First-principles data

Compound	Symmetry	System	Functional	Remark	Result	experimental value
MnBr2	Cmcm, orthorhombic	-	r2SCAN+U+rVV10	-	volume per atom 27.8 Å^3/atom	-
Pd2BiTe	P-6m2	-	DFT (r2SCAN)	-	net spin moment 0.00 μ_B/atom	-
SrNi2Ge2	I4/mmm	-	DFT (r2SCAN)	-	mass per unit volume 6.52 g cm⁻³; E_compound − E_competing phases -16 meV/atom; atomisation energy per atom 4.29 eV per atom; Fermi-level density of states 0.59 per eV per atom	-
Y6Th9P16	R-3m	-	DFT (r2SCAN)	-	net spin moment 0.00 μ_B/atom	-
Cr5BeB4	P4/m, tetragonal	-	DFT (r2SCAN)	-	computed bandgap energy 0.00 eV	-
HfZrCN	C2/m, monoclinic	1 + 1 superlattice	r2SCAN+rVV10	-	density of states within about 0.4 eV of the Fermi energy 0.232 states/eV per atom	-
BaPd2Ge2	I4/mmm, tetragonal	-	DFT (r2SCAN)	-	volume per atom 22.4 Å^3/atom	-
3C-SiC	-	at 5 GPa	DFT (PBEsol)	-	a 4.325 Å; mass per unit volume 3.291 g cm⁻³; average nearest-neighbor distance ⟨dNN⟩ 1.873 Å; min. C–1NN distance 1.873 Å; largest C–ligand distance in the first coordination shell 1.873 Å; volume strain εV -2.146 %	SiC (3C, F-43m) at ambient pressure: a = 4.36 Å (300 K), density = 3.2 g/cm³ (300 K)
AlWO3F3	R3, rhombohedral	-	DFT (r2SCAN)	-	volume per atom 12.6 Å^3/atom	-
TiRuTe	F-43m, cubic	-	DFT (PBEsol)	-	mass per unit volume 8.24 g cm⁻³	-
SbBO3	R3, rhombohedral	-	DFT (PBE)	-	volume per atom 34.2 Å^3/atom	-
LuCo2Al	Fm-3m, cubic	-	DFT (r2SCAN)	-	volume per atom 14.5 Å^3/atom	-
Mn2Ni4TlGa	R-3m, rhombohedral	-	DFT (PBEsol)	-	computed bandgap energy 0.00 eV	-
HgIn2Se4	I-42m	-	LAK	-	computed Eg,dir − Eg (LAK) 0.00 eV	-
KSc2SbSe2	P-3m1, trigonal	-	DFT (r2SCAN)	-	volume per atom 26.1 Å^3/atom	-
PrYO3	Pnma, orthorhombic	-	r2SCAN, of the electrons alone, at long wavelengths	-	refractive index 2.055; double refraction 0.078	-
TiAl2Si	I-4m2	-	DFT (r2SCAN)	-	volume per atom 14.6 Å^3/atom	-
HfZr5Rh3	Fmmm, orthorhombic	-	DFT (r2SCAN)	-	computed bandgap energy 0.00 eV	-
Fe4H	I-42m	-	DFT (r2SCAN)	-	net spin moment 2.03 μ_B/atom	-
Rb2PdPb6	P-62m, hexagonal	-	r2SCAN+rVV10, from the Fermi surface	-	directionally averaged Drude plasma energy 2.97 eV	-
SiCl2	Cmcm, orthorhombic	-	r2SCAN+D4	-	volume per atom 31.6 Å^3/atom	SiCl2 (C2/c): volume = 30.35 Å³/atom (293 K, diffraction)
K5Cl4Br	R-3m, rhombohedral	strontium-on-potassium substitution (SrK) (site 2 of 3), 20% Sr	DFT (PBE)	doubtful	⟨d⟩ from the doped site to its 6 NNs 3.305 Å; relative change in volume per atom -0.716 %	-
AlB2N2P	P3m1, trigonal	-2% biaxial strain in the (0001) plane	BLYP	-	volume per atom 9.8 Å^3/atom	-
Ta3PdSe	P4/nmm	-	DFT (PBE)	-	enthalpy of formation -0.41 eV per atom	-
Mg5CdSe4S2	Cm, monoclinic	-	HSE06@PBE	-	computed bandgap energy 3.40 eV	-
NaInO2	R-3m, rhombohedral	-	PBEsol on HSE06 bands + SOC	-	orientation-averaged electron mobility at 300 K 186.3 cm²/Vs; in-plane (basal) electron mobility at 300 K 205.5 cm²/Vs; electron mobility parallel to c at 300 K 147.9 cm²/Vs; electron mobility at 300 K averaged over directions in the strained plane 205.5 cm²/Vs; out-of-plane electron mobility at 300 K under in-plane strain 147.9 cm²/Vs	-
Mn2Fe2Co3Ni	P4/mmm, tetragonal	-	DFT (r2SCAN)	-	exothermicity of the F2 uptake reaction 8.16 eV per molecule; F2 mass uptake (step 1) 11.1 %	-
K2Te	Fm-3m	-	GW (G0W0@PBE)	-	computed bandgap energy 3.62 eV	-
zinc-blende AlP	F-43m	-	hybrid DFT (HSE06)	-	computed smallest direct band-gap energy Eg,dir 4.16 eV	smallest direct gap = 3.62 eV (zincblende, 298 K)
BaCd5Zn2	Immm	-	DFT (r2SCAN)	-	volume per atom 23.8 Å^3/atom	-
Na2H(OH)	R3m, rhombohedral	-	DFT (r2SCAN)	-	enthalpy of formation -0.90 eV per atom	-
SrCd2Ga2	I4/mmm, tetragonal	-	DFT (PBEsol)	-	lowest zone-center optical phonon frequency (negative if imaginary) 65.77 cm^-1	-